Calculated properties

Experiment gives CuAlTe2 (I-42d) a band gap of 2.06 eV. DD-RSH-CAM with spin-orbit coupling predicts that copper aluminum ditelluride (CuAlTe$_2$) (space group No. 122) has a calculated bandgap of 2.37 eV. r2SCAN predicts that Er$_6$Ni$_2$Sn (space group No. 71) has a DOS at the Fermi level (SOC included) of 0.78 per eV per atom. r2SCAN+D3(BJ) predicts that CN2OSe2 (space group P212121) has a median photon energy of the optical transitions of 5.419 eV. r2SCAN with HSE06 band edges predicts that Zr3Fe on amorphous ZrO2 (remark: a learned potential made the glass; doubtful) has a barrier height Φ$_{Bp}$ of 4.23 eV. MS2 predicts that KSnSb (space group No. 156) (in the RbSnSb lattice) has a calculated minimum direct energy gap of 0.430 eV. r2SCAN predicts that BaIr2In3 (space group Cmcm) has a Ba 5d projected DOS at the Fermi level (states/eV per Ba atom) of 0.50, an Ir 5d projected DOS at the Fermi level (states/eV per Ir atom) of 0.53, an In 5s projected DOS at the Fermi level (states/eV per In atom) of 0.029 and an In 5p projected DOS at the Fermi level (states/eV per In atom) of 0.28. r2SCAN predicts that ScNbP (space group No. 62) has a g(E$_F$) of 0.42 per eV per atom. Experiment gives BiCu3S3 (P212121) a highest zone-centre phonon of 331 cm⁻¹ (film, Raman). r2SCAN+D4 gives wittichenite BiCu$_3$S$_3$ (remark: without LO-TO splitting) a highest-frequency Γ mode without LO–TO splitting of 356 cm-1. r2SCAN gives ErPtAl (space group No. 62) a shear modulus of 42.0 GPa, an E of 114 GPa, a Poisson's coefficient ν of 0.35, a crystallographic density D$_x$ of 11.3 g/cm^3, a modulus of hydrostatic compression of 127 GPa and a universal anisotropy index A^U of 0.83. In the lab, BaCu2O2 (I41/amd) shows a volume of 16.48 Å³/atom (diffraction). r2SCAN+U predicts that BaCu$_2$O$_2$ (space group No. 141) has a cell volume per atom of 16.4 Å³/atom. r2SCAN predicts that Pt5GeSb (space group P4/mmm) has an unscreened plasma frequency of 4.33 eV, a root mean square (RMS) electron velocity on the Fermi surface of 4.51 ×10⁵ m/s, a figure of merit ρ$_{0λ}$ of 13.9 ×10⁻¹⁶ Ω m², a smallest principal plasma frequency of 3.92 eV, a max. plasma freq. of 5.05 eV and a ρλ along the most favorable axis of 10.7 ×10⁻¹⁶ Ω m². r2SCAN predicts that Mg$_3$AuAl$_3$Ge$_2$ (space group No. 189) has an interband ε$_2$ at 0.5 eV of 8.9, an interband ε$_2$ at 0.75 eV of 9.5, an interband ε$_2$ at 1 eV of 5.0, an interband ε$_2$ at 1.25 eV of 21, an interband ε$_2$ at 1.5 eV of 31 and an interband ε$_2$ at 2 eV of 38. r2SCANh gives CsH$_3$Zn$_2$S$_2$O$_{10}$ (space group No. 12) a calculated minimum direct energy gap of 5.787 eV. HSE06 gives NbCo$_2$Cu (space group No. 225) a DOS near E$_F$ (about ±0.2 eV) of 0.162 states/eV per atom and a mean Fermi speed of 3.861 10⁵ m/s. rev-vdW-DF2 predicts that NbPd3 (space group Fmmm) has a DOS near E$_F$ (about ±0.4 eV) of 0.526 states/eV per atom. AM05 gives cubic cesium calcium bromide (under uniaxial strain of -0.5% in the [001] direction) a cell volume per atom of 37.1 Å³/atom.